Computed values

tetragonal BaScAu (space group P4/nmm) by DFT (PBEsol) => volume 28.8 Å³ per atom
2H-MoTe2 (space group P63/mmc), +1.5% biaxial strain in the (11-20) plane by rVV10 => volume 27.2 Å³ per atom [experiment: unstrained MoTe2 (P63/mmc): volume = 24.96 Å³/atom (diffraction)]